perovskite RhBiO3 / HSE06 / calculated direct band gap 1.98 eV / calculated E_gap with SO coupling 1.66 eV / calculated Eg^dir (with SOC) 1.95 eV [experiment: band gap = 1.3 eV (powder, diffuse reflectance)]
ordered Ba0.5Sr0.5Se0.5S0.5 (space group R3m, #160) / HSE06 / calculated direct band gap 3.38 eV / calculated E_gap with SO coupling 2.87 eV / calculated Eg^dir (with SOC) 3.26 eV
AgH2As3O9 (space group P-1, #2) / HSE06 / calculated direct band gap 2.82 eV / calculated E_gap with SO coupling 2.70 eV
Pt3PbO7 (space group R-3, #148) / HSE06 / calculated direct band gap 3.07 eV
Ta6Ca4O19 (space group I23, #197) / HSE06 / calculated direct band gap 4.33 eV
Al2InP3 (space group Cc, #9) / GW (G0W0 from r2SCAN) / calculated direct band gap 2.77 eV / quasiparticle residue at the top of the valence band 0.77 / spectral weight of the quasiparticle peak at the CBM 0.80 / calculated E_gap with SO coupling 2.57 eV / calculated Eg^dir (with SOC) 2.77 eV
Lu2Mo3O12 (lutetium molybdate) (space group C2/c, #15) / HSE06 / calculated direct band gap 4.59 eV / calculated E_gap with SO coupling 4.54 eV
AlMgON (space group Pca2_1, #29) / HSE06 / calculated direct band gap 4.33 eV / calculated E_gap with SO coupling 4.33 eV
SnPbIBr3 (space group Cmcm, #63) / HSE06 / calculated direct band gap 2.43 eV / calculated E_gap with SO coupling 1.86 eV / calculated Eg^dir (with SOC) 1.89 eV
ScAgCaF6 (space group P4_2nm, #102) / HSE06 / calculated direct band gap 5.34 eV / calculated E_gap with SO coupling 5.07 eV
GdLaO2Br2 (space group P4mm, #99) / HSE06 / calculated direct band gap 5.37 eV
TbVO4 (terbium vanadate) (space group I4_1/amd, #141) / r2SCAN+rVV10 (remark: 4f levels left out) / calculated direct band gap 3.34 eV
MgB12 (magnesium dodecaboride) (space group Fm-3m, #225) / r²SCAN / calculated direct band gap 1.51 eV
Ga2ScRbCl6 (space group R3, #146) / HSE06 / calculated direct band gap 3.97 eV / calculated E_gap with SO coupling 3.94 eV
ZnO (zinc oxide) (space group I4/m, #87) / HSE06 / calculated direct band gap 2.81 eV / calculated E_gap with SO coupling 2.81 eV [experiment: ZnO (P63mc): band gap = 3.2 eV (bulk), band gap = 3.2 eV (300 K)]
BiRaLiSe3 (space group P2_1/m, #11) / r2SCAN+rVV10 / calculated direct band gap 1.69 eV / calculated E_gap with SO coupling 1.18 eV